When MnCo3 [P63/mmc] is calculated with BLYP+SOC (remark: doubtful), the computed bandgap energy is 0.0 eV. When C13H18ClNO [P-1] is calculated with HSE06, the computed bandgap energy is 4.7 eV. We ran LDA (VWN) on BiSbSe2Te [Cm] and found that its computed bandgap energy is 0.4 eV. When BiSbSe2Te (tetradymite solid solution, R-3m) is measured, the band gap is 0.3 eV (77 K, scanning tunneling spectroscopy). We ran HSE06 on Li7AgMg48Sc8O64 [I4/mmm] and found that its computed bandgap energy is 4.7 eV. We ran HSE06 on the (100) surface of Sc2InN3 [P4/nmm] (4.8 Å film) (remark: doubtful: the run may have ended in a false, metastable or unconverged electronic or spin state) and found that its computed bandgap energy is 0.0 eV. We ran PBEsol+SOC on La3AlO [Pm-3m] and found that its computed bandgap energy is 0.0 eV. When AuSe2Br [Cm] is calculated with HSE06, the computed bandgap energy is 0.1 eV. When Mg2NiAg [Fm-3m] is calculated with WC+SOC, the computed bandgap energy is 0.0 eV.